Simulation summary

CsCl-type CsI | r2SCAN meta-GGA | average linear thermal expansion coefficient at 300 K 48.41 ppm/K | Gruneisen gamma at 300 K 2.114 | molar heat capacity at constant pressure and 300 K 54.22 J/(mol K) | third-law entropy at 298.15 K 123.50 J/(mol K); vs observed: linear thermal expansion coefficient 48.6 10⁻⁶/K (traces of 0.01% Na, 0.05% Rb), Grüneisen parameter 1.94, heat capacity 52.8 J/(mol K) (298.15 K, evaluated compilation), standard entropy 123.1 J/(mol K) (298 K)
rock-salt LaSe (Fm-3m) | PET-OMAD-S (machine-learned potential) | average linear thermal expansion coefficient at 300 K 7.229 ppm/K | Gruneisen gamma at 300 K 1.257 | molar heat capacity at constant pressure and 300 K 48.86 J/(mol K) | third-law entropy at 298.15 K 84.38 J/(mol K); vs observed: heat capacity 11.757 cal/(mol K) (298 K), standard entropy 19.4 cal/(mol K) (298 K)
BeMgP4Si2 (I-4) | r2SCAN meta-GGA | average linear thermal expansion coefficient at 300 K 4.009 ppm/K | Gruneisen gamma at 300 K 0.607 | molar heat capacity at constant pressure and 300 K 159.28 J/(mol K) | third-law entropy at 298.15 K 150.64 J/(mol K)
MgO (Cmc2_1) | GGA-PBEsol | average linear thermal expansion coefficient at 300 K 4.551 ppm/K | Gruneisen gamma at 300 K 0.562 | molar heat capacity at constant pressure and 300 K 36.56 J/(mol K) | third-law entropy at 298.15 K 30.08 J/(mol K); vs observed: MgO (Fm-3m): heat capacity 37.8 J/(mol K), standard entropy 27 J/(mol K) (298.15 K, evaluated compilation); MgO (periclase, Fm-3m): linear thermal expansion coefficient 13 10⁻⁶/K; MgO (rock salt, Fm-3m): Grüneisen parameter 1.515 (293 K)
O3PbZr (R3c) | GGA-PBEsol | average linear thermal expansion coefficient at 300 K 5.022 ppm/K | Gruneisen gamma at 300 K 0.670 | molar heat capacity at constant pressure and 300 K 105.35 J/(mol K) | third-law entropy at 298.15 K 137.30 J/(mol K)
K3LaTe6Y2 (C2/m) | GGA-PBEsol | average linear thermal expansion coefficient at 300 K 18.21 ppm/K | Gruneisen gamma at 300 K 1.372 | molar heat capacity at constant pressure and 300 K 299.5 J/(mol K) | third-law entropy at 298.15 K 540.7 J/(mol K) | average ε∞ 6.815 | long-wavelength index of refraction (isotropic average) 2.611
YAl3 (R-3m) | PET-OMAD-S (machine-learned potential) | average linear thermal expansion coefficient at 300 K 11.53 ppm/K | Gruneisen gamma at 300 K 1.369 | molar heat capacity at constant pressure and 300 K 92.64 J/(mol K) | third-law entropy at 298.15 K 109.12 J/(mol K)
delta-InNi | GGA-PBEsol | average linear thermal expansion coefficient at 300 K 17.30 ppm/K | Gruneisen gamma at 300 K 2.641 | molar heat capacity at constant pressure and 300 K 50.76 J/(mol K) | third-law entropy at 298.15 K 78.04 J/(mol K)
rock-salt InTe | GGA-PBEsol | average linear thermal expansion coefficient at 300 K 20.67 ppm/K | Gruneisen gamma at 300 K 2.153 | molar heat capacity at constant pressure and 300 K 51.74 J/(mol K) | third-law entropy at 298.15 K 99.06 J/(mol K); vs observed: InTe (I4/mcm): heat capacity 50.68 J/(mol K) (298.15 K, adiabatic calorimetry), standard entropy 102 J/(mol K) (298.15 K, adiabatic calorimetry)
LuInSi2O7 (C2) | r2SCAN meta-GGA | average linear thermal expansion coefficient at 300 K 1.885 ppm/K | Gruneisen gamma at 300 K 0.393 | molar heat capacity at constant pressure and 300 K 186.8 J/(mol K) | third-law entropy at 298.15 K 186.4 J/(mol K)
A15 GeMo3 | GGA-PBEsol | average linear thermal expansion coefficient at 300 K 6.328 ppm/K | Gruneisen gamma at 300 K 1.873 | molar heat capacity at constant pressure and 300 K 94.48 J/(mol K) | third-law entropy at 298.15 K 113.72 J/(mol K)
B1 SeSr | GGA-PBEsol | average linear thermal expansion coefficient at 300 K 14.43 ppm/K | Gruneisen gamma at 300 K 1.456 | molar heat capacity at constant pressure and 300 K 49.42 J/(mol K) | third-law entropy at 298.15 K 81.18 J/(mol K)
half-Heusler AlLiSi | DFT-LDA | average linear thermal expansion coefficient at 300 K 11.19 ppm/K | Gruneisen gamma at 300 K 1.111 | molar heat capacity at constant pressure and 300 K 63.42 J/(mol K) | third-law entropy at 298.15 K 60.06 J/(mol K)
BSc3Sn (Pm-3m) | PET-OMAD-S (machine-learned potential) | average linear thermal expansion coefficient at 300 K 8.455 ppm/K | Gruneisen gamma at 300 K 1.148 | molar heat capacity at constant pressure and 300 K 109.95 J/(mol K) | third-law entropy at 298.15 K 138.85 J/(mol K)
L12 Pd3Sn (Pm-3m) | PET-OMAD-S (machine-learned potential) | average linear thermal expansion coefficient at 300 K 12.89 ppm/K | Gruneisen gamma at 300 K 2.473 | molar heat capacity at constant pressure and 300 K 99.00 J/(mol K) | third-law entropy at 298.15 K 152.32 J/(mol K); vs observed: linear thermal expansion coefficient 12.8 10⁻⁶/K (293 K)
rock-salt BaTe (Fm-3m) | r2SCAN meta-GGA | average linear thermal expansion coefficient at 300 K 14.30 ppm/K | Gruneisen gamma at 300 K 1.422 | molar heat capacity at constant pressure and 300 K 50.14 J/(mol K) | third-law entropy at 298.15 K 100.28 J/(mol K); vs observed: standard entropy 99.6 J/(mol K) (298 K)
B3GaN4 (Cm) | PET-OMAD-S (machine-learned potential) | average linear thermal expansion coefficient at 300 K 3.048 ppm/K | Gruneisen gamma at 300 K 0.999 | molar heat capacity at constant pressure and 300 K 94.56 J/(mol K) | third-law entropy at 298.15 K 57.920 J/(mol K)
tetragonal LaO4V (I4_1/amd) | GGA-PBEsol | average linear thermal expansion coefficient at 300 K 3.347 ppm/K | Gruneisen gamma at 300 K 0.535 | molar heat capacity at constant pressure and 300 K 114.00 J/(mol K) | third-law entropy at 298.15 K 127.50 J/(mol K); vs observed: LaO4V (P21/c): linear thermal expansion coefficient 9.74 10⁻⁶/K (303 to 1173 K, high-temperature powder XRD)
Ge2IrPtTi2 (P-4m2) | r2SCAN meta-GGA | average linear thermal expansion coefficient at 300 K 7.089 ppm/K | Gruneisen gamma at 300 K 1.608 | molar heat capacity at constant pressure and 300 K 144.66 J/(mol K) | third-law entropy at 298.15 K 192.12 J/(mol K)
Co2AlSi3 (Pn-3m) | r2SCAN meta-GGA | average linear thermal expansion coefficient at 300 K 8.489 ppm/K | Gruneisen gamma at 300 K 1.630 | molar heat capacity at constant pressure and 300 K 131.88 J/(mol K) | third-law entropy at 298.15 K 128.70 J/(mol K)
Ir7Ru (P-6m2) | GGA-PBEsol | average linear thermal expansion coefficient at 300 K 6.207 ppm/K | Gruneisen gamma at 300 K 2.457 | molar heat capacity at constant pressure and 300 K 199.52 J/(mol K) | third-law entropy at 298.15 K 282.56 J/(mol K)
rock-salt SnTe | GGA-PBEsol | average linear thermal expansion coefficient at 300 K 18.67 ppm/K | Gruneisen gamma at 300 K 2.016 | molar heat capacity at constant pressure and 300 K 50.88 J/(mol K) | third-law entropy at 298.15 K 100.12 J/(mol K); vs observed: linear thermal expansion coefficient 18.6 10⁻⁶/K (313 to 673 K, high-temperature X-ray diffraction), heat capacity 12 cal/(mol K) (NaCl type, 300 K), standard entropy 98.7 J/(mol K) (298 K)
NaCl-type AgI | PET-OMAD-S (machine-learned potential) | average linear thermal expansion coefficient at 300 K 35.15 ppm/K | Gruneisen gamma at 300 K 3.002 | molar heat capacity at constant pressure and 300 K 54.10 J/(mol K) | third-law entropy at 298.15 K 111.06 J/(mol K); vs observed: AgI (iodargyrite, P63mc): standard entropy 115.5 J/(mol K) (298 K); AgI (phase not stated): heat capacity 56.82 J/(mol K) (298 K); AgI (zincblende, F-43m): linear thermal expansion coefficient -2.5 10⁻⁶/K (300 K)
BGa3P4 (P-4m2) | r2SCAN meta-GGA | average linear thermal expansion coefficient at 300 K 5.012 ppm/K | Gruneisen gamma at 300 K 0.797 | molar heat capacity at constant pressure and 300 K 165.44 J/(mol K) | third-law entropy at 298.15 K 174.88 J/(mol K)